formula	symmetry	system	expt.	functional	volume [Å³/atom]
tetragonal SrTcMnP2	I-4m2	-	-	DFT-r2SCAN	19
monoclinic MgBi2O4	C2/m	under 1.5 GPa	-	DFT-HSE06	14
tetragonal SrCoCuGa2	P4/mmm	-	-	TM	19
trigonal MgHg3Se2Te2	P3m1	-	-	PET-OMat-S (machine-learned potential)	33
tetragonal NbAl	P4/mmm	-	-	DFT-r2SCAN	17
orthorhombic Sr2NiAu3Zn4	Amm2	-	-	DFT-r2SCAN	20
cubic LaNiSb	F-43m	-	-	DFT-r2SCAN	24
orthorhombic Th2CoNiSi4	Amm2	-	-	DFT-r2SCAN	17
tetragonal In2Ga3As4Sb	I-4m2	under uniaxial strain of +1% in the [100] direction	-	DFT-PBEsol	26
tetragonal ordered Ge0.5Si0.5O2	P-42_1m	+0.8% (001) biaxial strain	-	SCAN	9
K2PdV2O7	C2/c	-	-	DFT-r2SCAN	16
chalcostibite CuSbS2	Pnma	-	volume 20.70 Å³/atom (diffraction)	DFT-r2SCAN	21
monoclinic C16H6Cl2N4	P2_1/c	-	volume 11.69 Å³/atom (296 K, diffraction)	r²SCAN+D4	11
orthorhombic ZrTi2Ni	Cmcm	-	-	DFT-r2SCAN	17
PdPt2Ag12Au21	Pmmm	-	-	DFT-r2SCAN	17
monoclinic YNi2F7	P2_1/c	-	-	r²SCAN+U	12